## tetragonal CaPt₂GaAl (I4̄m2)
r2SCAN meta-GGA results
unscreened intraband plasma energy: 6.02 eV
lowest principal unscreened plasma frequency: 4.69 eV
lowest bulk plasmon energy: 13.88 eV
quasi-static Q_LSPR (−ε_1/ε_2) at 633 nm: 1.2
solar absorptivity of the opaque material: 29 %
luminous transmittance of a 10 nm thick film: 38 %

## khibinskite (K₂ZrSi₂O₇)
r²SCAN shifted to the HSE06 gap results
long-wavelength index of refraction: 1.67
high-frequency dielectric constant: 2.80
n at 589 nm: 1.69
Δn(λ → ∞): 0.033
birefringence (λ = 589 nm): 0.035
Abbe coefficient: 54
measured: refractive index 1.715 (khibinskite, at 589 nm, greatest principal value)

## hexagonal YAuGe (P6₃mc)
r2SCAN meta-GGA results
V/N: 20.9 A^3/atom
measured: volume 20.52 Å³/atom (diffraction)

## orthorhombic RaAg₂SiS₄ (I222), on the lattice of RaAg2SiSe4
PBE0 results
theoretical band gap: 2.73 eV

## trigonal LiAgBaF₆ (P312)
HSE06 hybrid DFT results
theoretical band gap: 2.98 eV

## trigonal Hf₂(CN₂)N₂ (P3̄m1), Si-for-N substitution, site 2c at 0 0 0.15
r²SCAN with HSE06 band edges results
remark: further charges may be stable
number of singly occupied orbitals in the +3 charge state: 0.00
number of singly occupied orbitals in the +1 charge state: 0.00
number of singly occupied orbitals in the 0 charge state: 1
number of singly occupied orbitals in the -1 charge state: 0.00

## MgAl10O16 (R3m)
derived from diffusion Monte Carlo on cohesion (with LDA's fixed nodes) and from the RPA on formation and cohesion (on r²SCAN's orbitals) results
RPA underestimation of the cohesive energy: 0.28 eV/atom

## non-crystalline CH (atomic ratio C:H = 58:42, 1.477 g/cm3)
r²SCAN+rVV10 results
remark: a learned potential made the glass; this method failed its lab check; its conductivities tend to be low
Allen-Feldman thermal conductivity at 300 K: 0.668 W/m·K
thermal diffusivity at 300 K: 0.415 mm²/s

## trigonal Hg₃MnO₂F₆ (P3̄m1)
r²SCAN+U+rVV10 results
Mn-site μ_spin magnitude (incl. SOC): 2.52 Bohr magnetons

## rhombohedral Rb₆MnI₈ (R3̄)
r²SCAN+U+rVV10 results
EFG tensor eigenvalue V_zz for Rb: -1.29 ×10²¹ V/m²
(V_xx − V_yy)/V_zz at the Rb site: 0.97
unsigned quadrupole coupling constant (QCC) of Rb: 4.18 MHz
frequency of the uppermost Rb NQR line: 2.39 MHz
EFG tensor eigenvalue V_zz for Mn: 0.00 ×10²¹ V/m²

## rhombohedral ZnMn₄O₈ (R3̄m)
HSE06 hybrid DFT results
theoretical band gap: 1.29 eV

## orthorhombic Cs₂CuCrSe₄ (Fddd)
r²SCAN+rVV10 results
unsigned quadrupole coupling constant (QCC) of Cu: 13.9 MHz
frequency of the uppermost Cu NQR line: 6.95 MHz
EFG tensor eigenvalue V_zz for Cr: 0.63 ×10²¹ V/m²
(V_xx − V_yy)/V_zz at the Cr site: 0.29
unsigned quadrupole coupling constant (QCC) of Cr: 2.27 MHz
frequency of the uppermost Cr NQR line: 1.15 MHz

## fergusonite LuTaO₄ (C2/c)
mBJ results
theoretical widest DOS gap near the Fermi level E_F: 5.363 eV
theoretical highest occupied to lowest unoccupied eigenvalue gap: 5.363 eV

## α-Zn2V2O7 (C2/c), V vacancy
r²SCAN with HSE06 band edges results
remark: further charges may be stable
ε(2-/3-) − E_v: 3.13 eV
E_c − ε(2-/3-): 0.90 eV
ε(3-/5-) − E_v: 3.55 eV
E_c − ε(3-/5-): 0.49 eV

## Lu2GeBr2 (R-3m)
r²SCAN + spin-orbit coupling results
hole-band spin splitting: 0.00 meV
linear-in-k valence-band spin-splitting parameter: 0.00 eV Å
spin-orbit-induced spin splitting in the conduction band: 0.00 meV
linear spin-splitting coefficient of the conduction band: 0.00 eV Å

## ilmenite-type KSbO₃
r²SCANh results
high-frequency dielectric constant: 2.92
lowest zone-centre optical mode frequency: 133 cm^-1
frequency of the highest optical mode at the Γ point (LO–TO splitting included): 689 cm^-1

## tetragonal LaIrGe (I4₁md)
r2SCAN meta-GGA results
λ_ep: 0.37
relative contribution of the three lowest phonon branches to λ: 36 %
superconducting T_c: 0.00 K
superconducting critical temperature T_c (anisotropic calculation): 0.00 K
phonon-enhanced Sommerfeld coefficient: 3.0 mJ/(K² mol of formula units)
N(E_F) for both spins: 0.31 per eV per atom
measured: superconducting temperature 1.64 K (tI12 (LaPtSi))

## rhombohedral K₃Cu₃As₂ (R3̄m), at 300 K
r2SCAN meta-GGA results
phonon frequency at 50% of cumulative κ_lat (grain size 100 nm): 34 cm^-1
phonon frequency at 90% of cumulative κ_lat (grain size 100 nm): 136 cm^-1

## rhombohedral Ba₂AuAl (R3m)
r²SCAN+rVV10 results
unscreened intraband plasma energy: 2.73 eV
lowest principal unscreened plasma frequency: 1.92 eV
lowest bulk plasmon energy: 7.52 eV
quasi-static Q_LSPR (−ε_1/ε_2) at 633 nm: 0.98
solar absorptivity of the opaque material: 42 %
luminous transmittance of a 10 nm thick film: 52 %

## tetragonal SrCaBi (P4/nmm)
r²SCAN+rVV10 results
EFG tensor eigenvalue V_zz for Sr: -1.56 ×10²¹ V/m²
(V_xx − V_yy)/V_zz at the Sr site: 0.00
unsigned quadrupole coupling constant (QCC) of Sr: 11.5 MHz
frequency of the uppermost Sr NQR line: 1.91 MHz
EFG tensor eigenvalue V_zz for Ca: -1.12 ×10²¹ V/m²
(V_xx − V_yy)/V_zz at the Ca site: 0.00

## monoclinic Cs₃La₂TbSe₆ (C2/m)
r²SCAN+rVV10 shifted to the HSE06 gap results
remark: 4f levels left out
photon energy at which the direct absorption coefficient reaches 1 μm⁻¹: 3.20 eV
theoretical absorption onset energy minus bandgap: 0.41 eV
photon energy at which the direct absorption coefficient reaches 10 μm⁻¹: 3.34 eV
direct optical absorption coefficient α at λ = 589 nm: 0.00 per μm
photovoltaic efficiency limit of a 0.5 μm film from direct optical transitions: 2.5 %

## hexagonal PrCd₂ (P6/mmm)
r2SCAN meta-GGA results
ω_p: 4.78 eV
root mean square (RMS) electron velocity on the Fermi surface: 5.39 ×10⁵ m/s
ρ·λ: 12.2 ×10⁻¹⁶ Ω m²
minimum unscreened plasma frequency: 4.09 eV
max. plasma freq.: 5.91 eV
ρ × λ (best axis): 7.98 ×10⁻¹⁶ Ω m²

## hexagonal Y₃Mg₃RhCuAl (P6̄)
r2SCAN meta-GGA results
rigidity modulus: 27.4 GPa
elastic modulus (E): 72.1 GPa
lateral contraction ratio ν: 0.31
mass per unit volume: 4.47 g/cc
inverse volume compressibility: 64.1 GPa
universal anisotropic index: 1.2

## tetragonal Y₂Ni₃PdP₄ (P4̄m2)
r2SCAN meta-GGA results
interband part of Im ε(ω) at a photon energy of 3 eV: 12
interband part of Im ε(ω) at a photon energy of 5 eV: 8.4